First-principles data

2H-SnS2 (+0.8% isotropic strain within the (0001) plane) was studied in PBE+D3(BJ), where its bulk modulus B0 equals 35 GPa. Measurements on unstrained SnS2 (P-3m1) find a bulk modulus of 27.9 GPa.
Within r2SCAN, Sc2BeSi2 [P4/mbm] is found to have a bulk modulus B0 of 104 GPa.
Within r²SCAN+rVV10, B20 OsSi is found to have a bulk modulus B0 of 231 GPa.
Within PBEsol, Ba2SrAl3Ge3H3 [R3] is found to have a bulk modulus B0 of 51 GPa.
Within PBEsol, α-Sn [Fd-3m] (at 4 GPa) is found to have a bulk modulus B0 of 61 GPa. In experiments on Sn (α (diamond cubic), Fd-3m) at ambient pressure, the bulk modulus is 42.6 GPa.
PtPd5Si3 [Amm2] was studied in PET-OMat-S (machine-learned potential), where its bulk modulus B0 equals 178 GPa.
Cs2PdTeO5 [C2/m] was studied in r2SCAN, where its bulk modulus B0 equals 58 GPa.
Within r2SCAN, Pd5InSe [P4/mmm] is found to have a bulk modulus B0 of 145 GPa.
Within r2SCAN, antiperovskite Sc3AlC [Pm-3m] is found to have a bulk modulus B0 of 106 GPa.
Within PBEsol, V [Im-3m] is found to have a bulk modulus B0 of 197 GPa. As measured, it has a bulk modulus of 162 GPa.
Sm2ScN3 [P-3m1] was studied in PBE, where its bulk modulus B0 equals 158 GPa.
Within PBEsol, smithsonite (ZnCO3) [R-3c] is found to have a bulk modulus B0 of 131 GPa. In experiments on it, the bulk modulus is 124 GPa.
NbCoGeH [P4/nmm] was studied in r2SCAN, where its bulk modulus B0 equals 196 GPa.
Within PBE, NaH [Fm-3m] is found to have a bulk modulus B0 of 23 GPa. In the lab, NaH (Fm-3m) shows a bulk modulus of 19.4 GPa (powder, high-pressure X-ray diffraction).
Within r²SCAN+rVV10, Hg2CdTe3 [R3m] is found to have a bulk modulus B0 of 43 GPa.
Within PBE, Mo3P [I-42m] is found to have a bulk modulus B0 of 256 GPa.
Within r2SCAN, CuNiPd2Te2 [P-4m2] is found to have a bulk modulus B0 of 110 GPa.
beta-HgS [F-43m] (external pressure of 3 GPa) was studied in PBEsol, where its bulk modulus B0 equals 74 GPa. Experiment gives HgS (phase not stated) at ambient pressure a bulk modulus of 68.6 GPa.
Li5Ho3(CN2)7 [C2/m] was studied in r²SCAN+rVV10, where its bulk modulus B0 equals 57 GPa.
La2AcS4 [I-42d] was studied in r2SCAN, where its bulk modulus B0 equals 71 GPa.
AgCoCl3 [R-3c] was studied in r2SCAN, where its bulk modulus B0 equals 55 GPa.
NaU3O8 [R-3] was studied in r²SCAN+U, where its bulk modulus B0 equals 119 GPa.
sinoite (Si2N2O) (external pressure of 8 GPa) was studied in PET-OMAD-S (machine-learned potential), where its bulk modulus B0 equals 81 GPa.
Ta5Ni4Os3 [P4/mmm] was studied in r2SCAN, where its bulk modulus B0 equals 276 GPa.